Zr4WZn3 [P4/mmm] / r2SCAN / mean interband ε2 from 800 to 2500 nm 33
Nowotny–Juza LiCdAs / r2SCAN / volume 21 Å³ per atom
MgZr2Ag [P4mm, #99], (100) surface plane, MgZr-terminated, with ZrAg beneath and, on the other side, ZrAg-terminated, with MgZr beneath / r2SCAN / mean surface energy 1.59 J/m² / mean tensile surface stress averaged over directions 2.1 N/m
GaSiTe3 [P-31m, #162] / r2SCAN+rVV10 / nearest neighbours (Si–Si) 2.30 Å / nearest neighbours (Si–Te) 2.51 Å / nearest neighbours (Ga–Te) 2.87 Å
Ba4NiSbO8 [Cmmm, #65] / r2SCAN+U / elastic constant (C44) 39.7 GPa / elastic constant (C55) 11.6 GPa / elastic constant (C66) 38.9 GPa
Ba3In2Se6 [C2/c] / r2SCAN+rVV10 / mean Bader charge (Ba) 1.49 e / mean Bader charge (In) 1.09 e / mean Bader charge (Se) -1.11 e
Cd2BeO3 [Cmc21] / r2SCAN (remark: signs depend on the cell's orientation) / second-harmonic coefficient (d33) 14.8 pm/V / second-harmonic coefficient (d31) -5.68 pm/V / second-harmonic coefficient (d32) -0.45 pm/V
Ba2Hg3Pd7O14 [C2/m] / r2SCAN / volume 14 Å³ per atom [observed: volume 13.79 Å³/atom (diffraction)]
LaCu6Al5 [Fddd, #70] / r2SCAN / mean Bader charge (La) 1.37 e / mean Bader charge (Cu) -1.11 e / mean Bader charge (Al) 1.06 e
Fr2FeSe2 [Ibam, #72] / r2SCAN+rVV10 / electrons per atom (filled shells, Fe 3d) 6.4 / band centre from the valence band top (filled shells, Fe 3d) -3.04 eV / electrons per atom (filled shells, Se 4p) 5.2 / band centre from the valence band top (filled shells, Se 4p) -2.58 eV
PbGeSi8 [R3m] / GFN1-xTB (tight binding) / density of states within about 0.2 eV of the Fermi level 0.201 states/eV per atom
V3S2 [I4/mmm, #139] / r2SCAN+rVV10 / largest spin moment within a sphere 1.29 μB
Ca4SiO2 [Amm2, #38] / r2SCAN (remark: the magnetic order is undecided) / largest atomic moment 0.29 μB / magnetisation 0.01 T / size of the spin polarisation at Fermi level 3 %
Mn3Co2 [R-3m, #166] / r2SCAN / log moment slope with log volume 0.73 / hydrostatic bulk modulus 123 GPa
Ca2CoFeO6 [P-1] / r2SCAN+U / formation energy -2.0 eV per atom
monoclinic CoV2O6 / r2SCAN+U / calculated band gap 2.4 eV
Hf3ZrC2Se2 [P3m1, #156] / r2SCAN / resistivity times mean free path along worst axis 57.4 ×10⁻¹⁶ Ω m²
a-Sb31Te69 / r2SCAN+rVV10 (remark: a learned potential made the glass; this method failed its lab check; its conductivities tend to be low) / Allen-Feldman thermal conductivity at 300 K 0.162 W/(m K) / thermal diffusivity at 300 K 0.142 mm²/s
PtAgSb6 [C2/m, #12] / r2SCAN+rVV10 / resistivity times mean free path along worst axis 30.5 ×10⁻¹⁶ Ω m²
Hf2GeSiO8 [Cmm2, #35] / PBEsol / lowest optical phonon at the zone centre (negative if imaginary) 77.07 cm⁻¹ / mean electronic relative permittivity 4.540 / long-wavelength refractive index (mean over directions) 2.131
CsKSiSe2S [C2/m, #12] / r2SCAN+rVV10 shifted to the HSE06 gap / refractive index at 589 nm (along b) 1.94 / refractive index at 589 nm (at 62° from c) 2.08 / refractive index at 589 nm (at 24° from a) 2.11
Ga4GeSb2Te [I-42m, #121] / r2SCAN + spin-orbit coupling (remark: The undoped crystal's own electrons and holes change the coefficient by 10 μV/K or more up to 10¹⁸ per cm³ at 600 K and up to 10¹⁹ at 900 K, and the second set's often at heavier doping and lower temperature too. Those values, of which some even have their sign reversed, hang on the gap, and on giving electrons and holes the same relaxation time. r2SCAN usually makes a gap too narrow. HSE06 gives these bands a gap of 0.74 eV) / undoped conductivity over relaxation time (a, 300 K) 0.00058 ×10¹⁸ per Ω m s / undoped conductivity over relaxation time (a, 600 K) 0.083 ×10¹⁸ per Ω m s / undoped conductivity over relaxation time (a, 900 K) 0.59 ×10¹⁸ per Ω m s / undoped conductivity over relaxation time (c, 300 K) 0.00052 ×10¹⁸ per Ω m s / undoped conductivity over relaxation time (c, 600 K) 0.074 ×10¹⁸ per Ω m s / undoped conductivity over relaxation time (c, 900 K) 0.51 ×10¹⁸ per Ω m s
Rb3Bi2SbTe6 [C2/m, #12] / r2SCAN+rVV10 / band centre from the valence band top (filled shells, Sb 5s) -8.07 eV / electrons per atom (filled shells, Sb 5p) 2.6 / electrons per atom (filled shells, Te 5s) 1.8 / band centre from the valence band top (filled shells, Te 5s) -10.14 eV / electrons per atom (filled shells, Te 5p) 4.7 / band centre from the valence band top (filled shells, Te 5p) -1.53 eV
CoBO3 [R-3c, #167], interstitial H, in equilibrium with the competing phases the host would decompose into / r2SCAN with HSE06 band edges / formation energy with Fermi level at valence band top (charge +1) -0.17 eV